First-principles data

r2SCAN+rVV10 gives amorphous Si83Zn17 oxide (remark: a learned potential made the glass) a volumetric mass density of 2.533 g/cm3, a Young's modulus E of 62.283 GPa, an average cation coordination number of 3.976, a mean nearest-neighbour bond distance of 1.682 Å and an energy of formation of -2.775 eV/atom.
HSE06 with spin–orbit coupling gives valence-band holes in Ca₂Ti₇O₁₆ [R3̄, No. 148] a thermoelectric power at 600 K and a carrier density of 1e+18 cm⁻³ of 766 uV/K, a thermoelectric power at 600 K and a carrier density of 1e+19 cm⁻³ of 567 uV/K, a thermoelectric power at 600 K and a carrier density of 1e+20 cm⁻³ of 370 uV/K and a thermoelectric power at 600 K and a carrier density of 1e+21 cm⁻³ of 186 uV/K.
r2SCAN gives lithium platinate [C2/m, No. 12] an effective mass of holes at 9° to the bc-plane normal of 2.8 m_e, a hole effective mass along the b axis of 4.7 m_e and a mh at 9° to [001] of 6.3 m_e.
r2SCAN gives Sc₂PtIn [P4/mmm, No. 123] an unscreened plasma frequency of 4.64 eV, a Fermi velocity vF (rms) of 4.75 ×10⁵ m/s, an electrical resistivity times electron MFP of 12.4 ×10⁻¹⁶ Ω m², a plasma frequency along the direction where it is lowest of 4.35 eV, a plasma frequency along the direction where it is highest of 4.79 eV and a best-axis ρλ of 12.1 ×10⁻¹⁶ Ω m².
HSE06+BSE gives Li₇O₂Cl₃ [I4/mmm, No. 139] a binding energy Eb of the lowest-energy direct exciton of 0.798 eV, a lowest dipole-allowed exciton energy of 6.081 eV and a refractive index at λ = 589 nm from the Bethe–Salpeter equation of 1.852.
r2SCAN gives EuRuOsP₂ [I4̄m2, No. 119] a CIE 1976 lightness of 70, an a* of 1, a colour coordinate b* of 1 and a CIELAB chroma of 1.
r2SCAN gives LaRu₂PN [Cmcm, No. 63] an occupation n_5d per La atom of 1.9, a band center ε_5d − EF of occupied La states of -3.30 eV, an occupation n_4f per La atom of 0.2, a band center ε_4f − EF of occupied La states of -2.26 eV, an occupation n_4d per Ru atom of 7.1 and a band center ε_4d − EF of occupied Ru states of -3.13 eV.
HSE06 gives BaCaZnBi₂ [Cmc2₁, No. 36] a calculated band gap of 0.42 eV.
r2SCAN gives alpha-PbO2-type stannic oxide [Pbcn, No. 60] a longest Sn bond length in the first coordination shell of 2.111 Å.
r2SCAN predicts that EuNi₅P₃ [Cmcm, No. 63] has a volume dependence of the magnetic moment, ∂ln m/∂ln V of 0.01 and an inverse volume compressibility of 163 GPa.
r2SCAN predicts that Ca₅Pt₂Sb [I4/mcm, No. 140] has a CIE 1976 lightness of 65, an a* of 3, a colour coordinate b* of -4 and a CIELAB chroma of 5.
r2SCAN predicts that YbCu₂ [Imma, No. 74] has a N(EF) including spin-orbit coupling of 1.22 per eV per atom.
Experiment gives Mg5Pd2 (P63/mmc) a volume of 18.86 Å³/atom (diffraction). r2SCAN gives Mg₅Pd₂ [Ibam, No. 72] an average volume per atom of 18.6 Å³ per atom.
HISS predicts that PNO2F6 [Cmmm] (at 0.5 GPa) has a calculated band gap of 6.54 eV.
HSE06 predicts that K₃Re₂NCl₁₀ [I4/mmm, No. 139] has a max abs(m) in Re atomic spheres of 0.84 Bohr magnetons and a max abs(m) in N atomic spheres of 0.36 Bohr magnetons.
r2SCAN gives CrMnNi₂ [I4̄m2, No. 119] a net magnetization of 0.26 T and a spin polarization at EF of -73 %.